AsP2O7 (space group P1, #1)
functional: r²SCAN
largest electro-optic tensor element r_ij: 10.3 pm/V
maximum n³r: 54.6 pm/V
maximum n³r/ε with ε along the applied field: 6.30 pm/V

K2ZrGe2O7 (space group C2/c, #15), F at the O position, 8f site at (0.13, 0.06, 0.46)
functional: r2SCAN with HSE06 band edges
ZPL for capture of a valence-band hole (initial charge state -1): 3.96 eV
relaxation energy for hole capture in charge state -1: 1.50 eV
average phonon energy for hole capture in charge state -1: 57 meV
classical nonradiative hole-trapping barrier (defect charge -1 before capture): 1.01 eV
emission peak energy for radiative hole capture in charge state -1: 2.46 eV
emission FWHM at 300 K for hole capture in charge state -1: 0.77 eV

Y6NiBr10 (space group P-1), electrons
functional: r2SCAN with spin–orbit coupling
remark: The undoped crystal's own electrons and holes change the coefficient by 10 μV/K or more up to 10¹⁸ per cm³ at 600 K and up to 10¹⁹ at 900 K, and the second set's often at heavier doping and lower temperature too. Those values hang on the gap, and on giving electrons and holes the same relaxation time. r2SCAN usually makes a gap too narrow. HSE06 gives these bands a gap of 0.86 eV
Seebeck coefficient S at T = 300 K and doping concentration 1e+18 cm⁻³: -547 μV K⁻¹
Seebeck coefficient S at T = 300 K and doping concentration 1e+19 cm⁻³: -352 μV K⁻¹
Seebeck coefficient S at T = 300 K and doping concentration 1e+20 cm⁻³: -181 μV K⁻¹
Seebeck coefficient S at T = 300 K and doping concentration 1e+21 cm⁻³: -56 μV K⁻¹

Ba3Sr2Pd3 (space group Cm)
functional: r²SCAN
shortest Sr–Pd bond length: 3.01 Å
shortest Ba–Pd bond length: 3.05 Å

LaRhPd4 (space group Cmmm, #65)
functional: r²SCAN
heat of formation: -0.52 eV atom⁻¹

LaBeTiN3 (space group P21/m, #11)
functional: r²SCAN
convex hull distance ΔE_hull: 34 meV atom⁻¹
cohesive energy of the solid: 5.98 eV atom⁻¹
crystal density: 5.61 g/cc

YScNi2Sb2 (space group Pm, #6)
functional: r²SCAN
Y 4d orbital occupancy per atom: 2.3
Y 4d-band center vs. VBM (occupied states): -2.74 eV
Sc 3d orbital occupancy per atom: 1.9
Sc 3d-band center vs. VBM (occupied states): -2.23 eV
Ni 3d orbital occupancy per atom: 8.9
Ni 3d-band center vs. VBM (occupied states): -1.98 eV

SrLa3As4 (space group P2/c, #13)
functional: HSE
calculated E_g: 0.00 eV

L12 TaCo3 (space group Pm-3m)
functional: rev-vdW-DF2
remark: without LO-TO splitting
top zone-centre optical mode: 265 1/cm

ordered Cd0.5Hg0.125Zn0.375Se (space group P3m1, #156), Sb at the Se position (site 4 of 8), 1/24 substitution
functional: r²SCAN
cell length a: 4.202 Å
unit-cell edge length c: 28.05 Å
mean dopant-site bond length (CN = 4): 2.697 Å
relative change in mean atomic volume: 0.803 %

In2AlP2N (space group Cm, #8)
functional: AK13
average electron effective mass: 0.17 m0

calcite-type MgCO3
functional: B3LYP, Reuss's bound, as under hydrostatic pressure
K_0: 106 GPa
expt.: bulk modulus = 108 GPa (calcite-type rhombohedral, 300 K, powder XRD in diamond-anvil cell)

Zr(O1−xSx)2 (x = 0.125) (space group P21/c, #14), random substitutional alloy
functional: HSE
remark: The cell didn't keep the structure that is given, since its atoms moved up to 1.0 Å from their sites, so its values are those of a distorted form
calculated band-gap energy (incl. SOC): 3.57 eV

Y8IrIn2 (space group C2/m, #12)
functional: r²SCAN
width of the hyperbolic region: 0.00 eV
average interband ε₂ between 800 and 2500 nm: 36

MoCo2 (space group Cmcm, #63), (001) slab, d_slab = 8.2 Å
functional: HSE
remark: doubtful
workfunction: 4.68 eV

KCdF2Br (space group P4/mmm, #123)
functional: r2SCANh
calculated E_g: 4.16 eV